| compound | symmetry | case | functional | remark | result | experiment |
|---|---|---|---|---|---|---|
| B2NP | #156 | - | GFN1-xTB (tight binding) | - | cell volume per atom 9.0 Å³/atom | - |
| C13H9ClO4 | P21 | - | r²SCAN+rVV10 | - | Cl 3p orbital occupancy per atom 5.0; occupied Cl 3p band centre relative to the VBM -3.92 eV | - |
| Hf3FeIr2 | #123 | - | GGA-PBEsol | - | cell volume per atom 16.4 Å³/atom | - |
| Mg2Eu | - | (10-10) surface slab, about 11 Å thick, with Ca for the outermost Eu | r²SCAN | - | WF 3.11 eV | - |
| Ba5SnCl5 | C2/m | - | r²SCAN+rVV10 | - | Ba 5p orbital occupancy per atom 5.9; DOS-weighted average of E − E_F over occupied Ba 5p states -15.05 eV; Sn 5s orbital occupancy per atom 1.7; DOS-weighted average of E − E_F over occupied Sn 5s states -6.76 eV; Sn 5p orbital occupancy per atom 4.5; DOS-weighted average of E − E_F over occupied Sn 5p states -1.37 eV | - |
| Co2Al | #63 | - | r²SCAN | - | logarithmic derivative of the magnetic moment with respect to volume 0.92; bulk modulus B 173 GPa | - |
| C9H10AgNO2 | #4 | - | r²SCAN+rVV10 | - | elastic constant C46 -2.0 GPa | - |
| CdAmTiSbO7 | #74 | - | HSE | - | theoretical band gap 2.54 eV | - |
| InGeTe | #166 | - | HSE | - | theoretical E_g (with SOC) 0.00 eV | - |
| Na2TcPb | #187 | - | r²SCAN | the magnetic order is undecided | magnetization M 0.00 μB/atom | - |
| Ni7Mn23O40 | #5 | - | r²SCAN+U | - | largest site-resolved magnetic moment 4.01 μ_B; spontaneous magnetization 1.25 T; lowest energy among non-FM spin configurations, referenced to FM -28 meV per magnetic atom | - |
| Y7Pt5In6Ge3 | #174 | - | r²SCAN | - | unscreened plasma frequency 2.46 eV; rms Fermi velocity ⟨v_F²⟩^(1/2) 4.52 ×10⁵ m/s; ρ_0λ product 38.9 ×10⁻¹⁶ Ω m²; minimum plasma energy ħω_p 1.06 eV; ħω_p (max) 3.98 eV; product of resistivity and electron mean free path along the most favourable axis 14.8 ×10⁻¹⁶ Ω m² | - |
| Ca2Ni6P3 | #189 | - | r²SCAN | - | average Ca Bader charge 1.37 e; average Ni Bader charge -0.06 e; average P Bader charge -0.79 e | - |
| Li2Se | #109 | - | r²SCAN | - | theoretical band gap 2.36 eV | - |
| ScRu2P2 | I4/mmm | (100) surface, 4.0 Å film | HSE | doubtful: it includes the strain energy of another functional's geometry | surface energy 2.12 J m⁻² | - |
| BaPbF6 | R-3 | S on F's site | r²SCAN with HSE06 band edges | further charges may be stable | ZPL for capture of a valence-band hole (initial charge state -1) 4.11 eV; relaxation energy E_rel (hole capture, initial charge -1) 1.61 eV; mean phonon energy E_ph for capture of a hole by the -1 charge state 29 meV; lower-bound Huang-Rhys factor for capture of a hole by the defect with charge -1 56.1; classical energy barrier for hole capture by multiphonon emission at charge -1 0.98 eV; vertical emission energy for radiative hole capture by the -1 state 2.50 eV | - |
| Ba2CaCrN4 | #59 | - | r²SCAN shifted to the HSE06 gap | - | theoretical absorption onset relative to the band gap 0.63 eV; optical absorption edge at 10 μm⁻¹ (direct transitions only) 2.91 eV; direct contribution to the absorption coefficient at 589 nm 0.78 per μm; ideal solar cell efficiency η (thickness L = 0.5 μm, direct absorption) 14.8 % | - |
| amorphous 49.3Al2O3-50.7SiO2 (mol%) | - | - | r²SCAN+rVV10 | a learned potential made the glass | 300 K min. thermal conductivity (Cahill-Pohl) 1.3 W/(m K); Cahill–Pohl κ_min(T → ∞) 1.7 W/(m K); longitudinal acoustic (LA) sound velocity v_LA 7.38 km s⁻¹; transverse elastic wave velocity 4.14 km s⁻¹ | - |
| Pr2(HPO3)3·H2O | P21/c | - | r²SCAN | - | conduction-band effective mass 26° off the bc-plane normal 4.7 mₑ; b-axis electron effective mass 11 mₑ; m_e* at 26° from c 39 mₑ | - |
| Cd6S5Se | #12 | - | r²SCAN+SOC | - | formation energy -0.73 eV/atom | - |
| amorphous 84.4SnO2-15.6In2O3 (mol%) | - | - | r²SCAN+rVV10 | a learned potential made the glass | 300 K min. thermal conductivity (Cahill-Pohl) 0.95 W/(m K); Cahill–Pohl κ_min(T → ∞) 1.1 W/(m K); longitudinal acoustic (LA) sound velocity v_LA 5.17 km s⁻¹; transverse elastic wave velocity 2.63 km s⁻¹ | - |
| α-cristobalite GeO2 | #92 | - | r²SCAN | - | K_0 20 GPa | GeO2 (rutile structure, P42/mnm): bulk modulus 257.6 GPa (298 K, adiabatic) |
| CdNiPt2O6 | #65 | - | r²SCAN+U | - | avg. Bader vol. (Cd) 13.2 Å³; avg. Bader vol. (Ni) 11.4 Å³; avg. Bader vol. (Pt) 12.8 Å³; avg. Bader vol. (O) 10.3 Å³ | - |
| Sc3Al | I4/mmm | on the lattice of Sc3Ga | GGA-PBEsol | - | ab-plane ρ × λ 19.80 10⁻¹⁶ Ω m²; ρλ figure of merit for c-axis transport 12.05 10⁻¹⁶ Ω m² | - |
| alpha-GeTe | R3m | holes | HSE06 + spin-orbit coupling | - | Seebeck coefficient at 900 K and a carrier concentration of 1e+19 cm⁻³ 391 μV K⁻¹; Seebeck coefficient at 900 K and a carrier concentration of 1e+20 cm⁻³ 242 μV K⁻¹; Seebeck coefficient at 900 K and a carrier concentration of 1e+21 cm⁻³ 97 μV K⁻¹ | - |
| TlAgHg2F8 | Pmmm | - | r²SCAN | - | cell volume per atom 14.2 Å³/atom | - |
| Mg2SeS | R-3m | - | r²SCAN | - | magnetization M 0.00 μB/atom | - |
| Ba3MgIr2O9 | #164 | - | r²SCAN | - | Ba-5d N(E_F) per eV per Ba atom 0.025; Ir-5d N(E_F) per eV per Ir atom 0.63; O-2p N(E_F) per eV per O atom 0.14 | - |
| ordered Sn0.5GeSi1.5N4 | #44 | C_{N} defect (next to 2 Ge and 2 Si), 1 in 16 | r²SCAN | - | substitution energy E_sub 3.40 eV | - |
| HgBr2 | #36 | at 1.5 GPa | SevenNet-l3i5+D3(BJ) (machine-learned potential) | - | cell volume per atom 28.5 Å³/atom | HgBr2 (Cmc21) at ambient pressure: volume 32.73 Å³/atom (diffraction) |
| AlNSCl3 | #14 | - | r²SCAN+rVV10 | - | energy separation between the two highest valence bands 0.00 eV | - |
| Cu2HgPbS4 | #121 | -1% biaxial strain in the (001) plane | GGA-PBEsol | - | cell volume per atom 21.5 Å³/atom | - |